With r²SCAN+U, we obtain for AgMn2F6 (R3) an average volume per atom of 13.6 Å³ per atom.

With AM05, we obtain for trigonal MgGeN2 (magnesium germanium nitride) (P3m1) an enthalpy of formation of -0.47 eV/atom.

With r²SCAN, we obtain for rhombohedral LaCl (lanthanum monochloride) (R-3m) a bulk modulus of 17 GPa.

Calculations on tetragonal PdMnRbF6 (I-4m2) with r²SCAN yield a net magnetization of 0.00 μB/atom.

Calculations on A15 SnZr3 (Pm-3n) with GGA-PBEsol yield an average volume per atom of 21.5 Å³ per atom. In the lab, it shows a volume of 22.31 Å³/atom (diffraction).

Calculations on CrNbOF5 (P1) with r²SCAN+rVV10 yield a calculated density of 4.15 g/cm^3, a ΔE vs. competing phases of 41 meV/atom and an E_coh per atom of 5.33 eV/atom.

With HSE06@PBE, we obtain for ferroelectric sodium nitrite a computed E_gap of 4.34 eV. In experiments on NaNO2 (Imm2), the optical gap is 3.14 eV (293.15 K, optical absorption edge).

With HSE06, we obtain for Zn3In2O6 (R3m) an assured electron density-of-states effective mass (HSE06) of 0.25 m0 and a minimum direct CB1–CB2 splitting near the CBM (HSE06, up to 5 eV) of 1.46 eV.

With r²SCAN, we obtain for trigonal Ga2PtBa4 (P-3m1) a calculated density of 4.95 g/cm^3, a ΔE vs. competing phases of 7 meV/atom, an E_coh per atom of 3.37 eV/atom and a N(EF) of 0.39 per eV per atom.

With VASP (PBEsol), we obtain for arsenic-doped ZnTe with a dopant concentration of 10^16 cm⁻³, annealed at 500 °C after growth at 1000 °C, an anion share of 0.3 and a hydrogen partial pressure of 10^−1 bar a log10 of the free hole concentration p in cm⁻³ of 18.59, an acceptor level measured from the valence-band edge of 0.0447 eV, a base-10 logarithm of the equilibrium solubility in cm⁻³ of 20.43 and a supersaturation of the dopant of -1.58 eV.

Calculations on rock salt sodium bromide (Fm-3m) with rSCAN yield an average volume per atom of 26.3 Å³ per atom. In experiments on NaBr (Fm-3m), the volume is 26.64 Å³/atom (diffraction).

Calculations on orthorhombic CdSrGe (Pnma) with r²SCAN yield a calculated density of 5.89 g/cm^3, a ΔE vs. competing phases of -57 meV/atom, an E_coh per atom of 2.81 eV/atom and a N(EF) of 0.09 per eV per atom.

With r²SCAN, we obtain for hexagonal Be5Re3Hf4 (P63/mmc) a calculated density of 12.35 g/cm^3, a ΔE vs. competing phases of 125 meV/atom, an E_coh per atom of 5.82 eV/atom and a N(EF) of 0.58 per eV per atom.

Calculations on B2 TiOs (Pm-3m) with r²SCAN yield a λep of 0.082 and an electron mean free path λ (300 K) of 59.76 nm.

With r²SCAN, we obtain for tetragonal ZnCo2Mn2 (P41212) an average volume per atom of 12.8 Å³ per atom.

Calculations on trigonal MgAs2O6 (P-31m) (temperature: 300) with Boltzmann equation in PET-MAD (on a structure that the potential relaxed and DFT didn't) yield a Tr(κL)/3 at 300 K (BTE, ML interatomic potential) of 18.50 W/(m K), a phonon thermal conductivity in the direction of highest conductivity at 300 K from Boltzmann transport calculations with an ML potential of 23.20 W/(m K), a phonon thermal conductivity κph in the direction where it is lowest, from the Boltzmann equation with an ML potential at 300 K of 9.10 W/(m K), a ratio of κL along the most conductive direction to that along the least conductive at 300 K (Boltzmann transport, ML interatomic potential) of 2.54, an orientation-averaged phonon thermal conductivity at 300 K excluding phonon-isotope scattering (BTE with MLIP force constants) of 18.70 W/(m K) and a phonon ⟨Γ/ω⟩ at 300 K (MLIP, BTE) of 0.9 %.